We ran r²SCAN+rVV10 on C₈H₄BrN₂OTl [No. 14] and found that its m_h* along b is 14 m₀.
We ran hybrid DFT (HSE06) on Co₂P₂O₇ [No. 14] and found that its largest magnitude of the magnetisation integrated over one Co-centred atomic sphere is 2.63 μ_B.
We ran TPSS on alpha-Fe₂O₃ [No. 167] and found that its calculated band gap is 0.00 eV. In the lab, it shows a band gap of 2.03 eV (hematite (alpha), powder, UV-vis diffuse reflectance).
When Si(001) covered by Ta₅Si₃, with Cl segregated at the interface is calculated with r²SCAN with HSE06 band edges (remark: this method failed its lab check), the n-type Schottky barrier is 0.56 eV and the p-type Schottky barrier is 0.56 eV.
When AlNiGe₂ [No. 129] (no spin) is calculated with DFT (r2SCAN), the calculated density is 6.01 g cm⁻³, the cohesive energy E_c is 4.20 eV atom⁻¹ and the density of states at the Fermi energy is 0.275 per eV per atom.
We ran DFT (r2SCAN) on Al₂BaGe₂ [No. 164] and found that its bulk modulus is 57 GPa.
When a neutral W vacancy in W5Ge3 [I4/mcm] (site 4b at 0 0.5 0.25, W-rich) is calculated with DFT (r2SCAN), the defect formation enthalpy ΔH_f is -0.49 eV.
We ran DFT (PBEsol) on Ag₂SrO₂ [No. 164] (remark: without LO-TO splitting) and found that its highest Γ-point phonon frequency is 370 cm⁻¹.